Computed values

- Pbcn W2C(010) on F-43m GaP(110): r²SCAN+rVV10 shortest interatomic distance across the interface 1.98 Å, interface dipole Δ -0.23 eV
- orthorhombic ReIr₂ [Pnma]: r²SCAN V/N 14.3 Å3/atom
- AlScIn2N4 [I4/mmm], at 8 GPa: r²SCAN V/N 11.0 Å3/atom
- P3̄m1 SrMg₂As₂(0001) on a C2/m MnPS₃(001) substrate: r²SCAN+rVV10 interfacial work of separation 0.283 J m-2, shortest interatomic distance across the interface 2.89 Å, interface dipole Δ 0.0135 eV
- trigonal Sc₃TeS₂ [P3̄m1], (0001) biaxial strain, ε = -2.25%: vdW-DF D(E) averaged from about 0.4 eV below to about 0.4 eV above EF 0.579 states/eV per atom
- Mg2HgS3 [Fdd2], Li on Hg's site: r²SCAN with HSE06 band edges ZPL energy for electron capture by the 0 charge state 2.09 eV, lattice relaxation energy for electron capture by the 0 charge state 0.88 eV, average vibrational quantum for electron capture by a centre of charge 0 30 meV, lower bound on the HR factor for electron capture at charge 0 29.4, classical CC-diagram barrier to nonradiative electron trapping by a defect of charge 0 0.41 eV, emission peak energy for radiative electron capture in charge state 0 1.21 eV
- orthorhombic NbS₂ (niobium disulphide) [Cmcm]: HSE highest Nb on-site moment magnitude within atom-centered spheres 0.49 μ_B
- hexagonal tripotassium bismuthide [P6₃/mmc]: r²SCAN+rVV10 distance to the convex hull 0.0 meV/atom, cohesive energy of the solid 1.84 eV/atom, theoretical density 3.07 g/cm³, SOC-corrected formation energy -0.499 eV/atom; vs measured: density = 2.98 g/cm³ (hexagonal, calculated (X-ray) density), formation enthalpy = -226.4 kJ/mol
- tetragonal ScPd₉Ga₂ [P4/mmm]: r²SCAN Sc 3d PDOS at EF (states/eV/Sc atom) 0.34, Pd 4d PDOS at EF (states/eV/Pd atom) 0.75, Ga 4s PDOS at EF (states/eV/Ga atom) 0.19, Ga 4p PDOS at EF (states/eV/Ga atom) 0.16
- Zn6HfO8 [Fm-3m]: WC hole effective mass mh* harmonically averaged over directions 0.875 m0
- orthorhombic Ta₅Si [Cmmm]: r²SCAN plasma energy ħω_p along a 3.9 eV, b-axis plasma energy 3.2 eV, Drude plasma energy ħω_p in the c direction 4.2 eV
- hexagonal LaMgAl [P6₃mc]: r²SCAN CIE 1976 lightness 81, a* value -7, yellowness (b*) 0.00, CIELAB chroma C* 7
- MgNb2Co2 [P4/mbm]: r²SCAN+SOC Co orbital magnetic moment (spin quantization axis along c) 0.048 μ_B, orbital contribution to the Nb magnetic moment with spins oriented along the a axis 0.001 μ_B, orbital contribution to the Co magnetic moment with spins oriented along the a axis 0.041 μ_B
- orthorhombic Cd₄OS₃ [Pmn2₁], calculated at 300 K: r²SCAN frequency at which the normalised accumulated lattice thermal conductivity for 100 nm crystallites reaches 50% 50 cm^-1, frequency at which the normalised accumulated lattice thermal conductivity for 100 nm crystallites reaches 90% 111 cm^-1
- cubic TiTe₂ (titanium(IV) telluride) [Fd3̄m]: r²SCAN (remark: without LO-TO splitting) maximum zone-center phonon frequency (no LO-TO splitting) 251 cm^-1
- RaSnS3 [Pnma]: r²SCAN+rVV10 mean net atomic charge of Ra from Bader analysis 1.52 e, mean net atomic charge of Sn from Bader analysis 1.68 e, mean net atomic charge of S from Bader analysis -1.07 e
- monoclinic SrCo₂O₄ [P2₁/m]: r²SCAN+U high-frequency edge of the phonon DOS 689 cm^-1, maximum longitudinal phonon frequency at the Gamma point 689 cm^-1, average phonon frequency 403 cm^-1, ΘD from the first moment of the phonon DOS 774 K, max. phononic bandgap width 30 cm^-1, zero-point energy 75.0 meV/atom
- monoclinic Pr₂SnSi₂S₈ [Cc]: r²SCAN V/N 24.5 Å3/atom
- triclinic C₉H₁₃N₅O₆ [P1̄]: r²SCAN+rVV10 calculated Eg^dir 2.44 eV
- orthorhombic AgF₂ (silver difluoride) [Immm]: r²SCAN+rVV10 largest magnetic moment from the spin density integrated over an atomic sphere 0.53 μ_B; vs measured: AgF2 (Pbca): ordered moment = 0.7 μB (powder, for Ag, neutron diffraction)
- tetragonal Sr₂RuPdN [P4/mmm]: r²SCAN unscreened Drude plasma energy 4.61 eV, unscreened plasma energy (minimum over polarisation directions) 3.48 eV, lowest plasmon energy ħω_pl 8.76 eV, plasmonic figure of merit −ε′/ε″ at 633 nm 0.50, opaque-surface solar absorptance α_sol 40 %, visible light transmittance of a 10 nm film 45 %
- orthorhombic Y₄NiGe₈ [Pmm2]: r²SCAN shear modulus 53.0 GPa, Young's modulus 131 GPa, Poisson's ratio 0.24, theoretical density 6.28 g/cm³, bulk modulus B 82.7 GPa, elastic anisotropy index Aᵁ 0.53
- monoclinic S (sulphur) [C2/c], P = 4 GPa: HSE06+D3 calculated min. direct gap 3.119 eV, hole effective mass mh* harmonically averaged over directions 1.363 m0
- monoclinic zirconium oxide, pair made of a silicon dopant on a zirconium site and a silicon dopant on a zirconium site: r²SCAN (remark: some electrons of Si_Zr–Si_Zr(-2) may be the host's own; a level of Si_Zr–Si_Zr may be missing) (0/2-) level relative to the valence band maximum 4.05 eV